compound; symmetry; case; functional; remark; result; experimental value
Be2TeS; I-42d; V on Be's site; hybrid DFT (HSE06); -; "(+/0) CTL above the VBM 0.87 eV; (+/0) CTL below the CBM 2.13 eV; (0/-) CTL above the VBM 2.93 eV; (0/-) CTL below the CBM 0.06 eV"; -
sulvanite-type Cu3NbTe4; -; -; r2SCAN+rVV10; -; "modulus of elasticity in shear 25.1 GPa; Young's modulus 61.8 GPa; Poisson ratio 0.23; volumetric mass density 6.40 g cm⁻³; bulk modulus 38.1 GPa; elastic anisotropy (universal index) 0.00"; -
rhombohedral BaSiO3; R-3m; Ba self-interstitial; r2SCAN with HSE06 band edges; further charges may be stable; "zero-phonon line (ZPL) for hole capture at q = 0 3.18 eV; Franck–Condon shift for hole capture at charge 0 1.44 eV; avg. phonon energy (h⁺ capture at q = 0) 67 meV; PL band maximum ħω_max for radiative capture of a VBM hole in charge state 0 1.74 eV; emission bandwidth at room temperature for hole capture by a center of charge 0 0.79 eV"; -
ekanite (Ca2ThSi8O20); -; -; r2SCAN shifted to the HSE06 gap; -; "threshold energy for direct absorption of 1 per micrometer 7.34 eV; calculated absorption threshold measured from the band-gap energy 0.55 eV; threshold energy for direct absorption of 10 per micrometer 7.97 eV; direct absorption coefficient at 589 nm 0.00 per μm; η_max of an ideal 0.5 μm thick solar cell (direct transitions only) 0.0 %"; -
MgNi2P; Pnma; -; DFT (r2SCAN); -; "elastic stiffness constant C44 65.6 GPa; elastic stiffness constant C55 63.6 GPa; elastic stiffness constant C66 85.5 GPa"; -
Hg3STe2; Imm2; on the lattice of Cd3STe2; PET-OMAD-S (machine-learned potential); -; lowest zone-center optical phonon frequency (negative if imaginary) 11.23 cm^-1; -
tetragonal La2Ir4Ge3As; P-4m2; -; DFT (r2SCAN); -; compression modulus 163 GPa; -
monoclinic Mn2P2O7; P2_1/c; -; r2SCAN+U; -; "largest phonon frequency in the Brillouin zone 1212 cm^-1; highest zone-center longitudinal optical phonon frequency 1203 cm^-1; average phonon frequency ⟨ω⟩ 474 cm^-1; Debye temperature from the mean phonon frequency 910 K; width of the largest phonon bandgap 214 cm^-1; phonon zero-point energy EZP 88.2 meV per atom"; -
Bi2Sb2Te3Se3; R3m; -; r2SCAN+rVV10 and r2SCAN; signs depend on the cell's orientation; "piezoelectric coefficient e15 0.30 C/m2; piezoelectric coefficient e22 0.10 C/m2; piezoelectric coefficient e31 0.10 C/m2; piezoelectric coefficient e33 0.42 C/m2"; -
rhombohedral GaAl2B2As5; R3m; -; DFT (r2SCAN); without LO-TO splitting; highest Γ-point phonon frequency 662 cm^-1; -
orthorhombic Rb3RhO3; Cmcm; -; DFT (r2SCAN); -; "rubidium 4p occupation number per atom 5.9; rubidium 4p band centre (filled states only, valence band top at zero) -11.67 eV; rhodium 4d occupation number per atom 7.4; rhodium 4d band centre (filled states only, valence band top at zero) -3.04 eV; oxygen 2p occupation number per atom 5.0; oxygen 2p band centre (filled states only, valence band top at zero) -3.70 eV"; -
monoclinic MoSeCl3; C2/c; -; r2SCAN+U+rVV10; -; "RMS atomic displacement (Mo, a axis, 298 K) 0.120 angstrom; b-axis RMS displacement of Mo at 298 K 0.123 angstrom; r.m.s. amplitude of thermal vibration of Mo along the c-axis at T = 298 K 0.107 angstrom; RMS atomic displacement (Se, a axis, 298 K) 0.152 angstrom; b-axis RMS displacement of Se at 298 K 0.136 angstrom; r.m.s. amplitude of thermal vibration of Se along the c-axis at T = 298 K 0.133 angstrom"; -
hexagonal PtNi3; P6_3/mmc; Li-on-Ni substitution, 1 out of 18; PBEsol+DMFT; -; "long-time d-shell moment in the paramagnet (maximum over sites) 0.348 μB; maximum instantaneous local moment of a d shell 1.056 μB"; -
rhombohedral Co3PtGa5; R3m; gap: HSE06; r2SCAN, with independent particles; -; "thickness for OD 3 at 193 nm 44 nm; film refractive index at 193 nm 2.10; imaginary refractive index k of the film at 193 nm 2.37"; -
tetragonal BaSr2AlO4F; I4/mcm; -; DFT (r2SCAN); -; "Bader volume averaged over Ba sites 22.6 Å^3; Bader volume averaged over Sr sites 15.7 Å^3; Bader volume averaged over Al sites 3.6 Å^3; Bader volume averaged over O sites 15.8 Å^3; Bader volume averaged over F sites 12.8 Å^3"; -
trigonal Rb2LuScS4; P-3m1; -; r2SCAN+rVV10; -; "rubidium 4p occupation number per atom 6.0; rubidium 4p band centre (filled states only, valence band top at zero) -10.50 eV; lutetium 5d occupation number per atom 1.9; lutetium 4f occupation number per atom 14; lutetium 4f band centre (filled states only, valence band top at zero) -3.51 eV; scandium 3d occupation number per atom 1.5"; -
tetragonal ZrGa2Al; I-4m2; -; DFT (r2SCAN); -; "elastic stiffness constant C11 198 GPa; elastic stiffness constant C12 105 GPa; elastic stiffness constant C13 45.1 GPa; elastic stiffness constant C33 212 GPa; elastic stiffness constant C44 89.3 GPa; elastic stiffness constant C66 133 GPa"; -
Co3VSe2S2; Cmm2; -; DFT (r2SCAN); -; "hull distance 33 meV per atom; cohesion energy 4.31 eV per atom; volumetric mass density 4.77 g cm⁻³"; -
orthorhombic Er2Ni2In (001) surface; Cmmm; top layer 2 Er, then Ni2In and, on the other side, top layer Ni2In, then 2 Er; DFT (r2SCAN); -; "averaged surface energy E_surf 1.56 J/m^2; mean direction-averaged surface stress (tensile positive) 1.2 N/m"; -
tetragonal MgRh3Zn2; P4/mmm; -; DFT (r2SCAN); -; "modulus of elasticity in shear 77.2 GPa; Young's modulus 200 GPa; Poisson ratio 0.30; volumetric mass density 9.31 g cm⁻³; bulk modulus 166 GPa; elastic anisotropy (universal index) 0.50"; -
tetragonal NiAuZn2; I4/mmm; -; DFT (r2SCAN); -; "volume-normalized absorption cross section of a small nanosphere in water (400–700 nm) 16 μm²/μm³; volume-normalized absorption cross section of a small nanosphere in water (700–1350 nm) 5.5 μm²/μm³"; -
V2MoSe2S4; P3m1; -; r2SCAN+rVV10; -; "nearest-neighbour V–S distance 2.37 angstrom; nearest-neighbour Mo–Se distance 2.51 angstrom"; -
orthorhombic LaCoZn2; Cmcm; -; DFT (r2SCAN); -; "modulus of elasticity in shear 34.4 GPa; Young's modulus 89.4 GPa; Poisson ratio 0.30; volumetric mass density 7.35 g cm⁻³; bulk modulus 72.9 GPa; elastic anisotropy (universal index) 1.9"; -
orthorhombic NbRu2NiAl2; Amm2; Ga-on-Al substitution (next to 4 Al, 2 Nb, 4 Ni and 4 Ru), Ga doping level: 12.5%; BEEF-vdW; -; density of states within about 0.4 eV of the Fermi energy 0.589 states/eV per atom; -
monoclinic IrN2; P2_1/c; under uniaxial strain of +0.75% in the [100] direction; DFT (r2SCAN); -; lowest zone-center optical phonon frequency (negative if imaginary) 175.1 cm^-1; -
triclinic BaCu2V2O8; P-1; -; r2SCAN+U; -; volume 13.0 Å3/atom; BaCu2V2O8 (I-42d): volume 12.72 Å³/atom (diffraction)
monoclinic Zn2BN2Cl; C2/c; -; DFT-PBEsol; without LO-TO splitting; highest Γ-point phonon frequency 1684 cm^-1; -
hexagonal La2O3; P-3m1; Ge–Zr defect pair (Ge_La–Zr_La); hybrid DFT (HSE06); the host may rearrange around Ge_La–Zr_La(+3); "(3+/2+) CTL above the VBM 0.40 eV; (3+/2+) CTL below the CBM 4.91 eV"; -
Na3NpTi2S6; C2/m; -; DFT (r2SCAN); -; "saturation magnetisation μ_0M_s 0.29 T; electron spin polarisation at εF 100 %"; -
monoclinic C4H3KN2O2S; P2/c; -; DFT (r2SCAN); -; r²SCAN bandgap excluding SOC 3.40 eV; -
orthorhombic HfFeP; Pnma; -; DFT (r2SCAN); -; "Bader volume averaged over Hf sites 13.0 Å^3; Bader volume averaged over Fe sites 11.8 Å^3; Bader volume averaged over P sites 17.3 Å^3"; -
triclinic SrCeAg2Br8; P-1; -; r2SCAN+rVV10; -; VB1–VB2 splitting 0.13 eV; -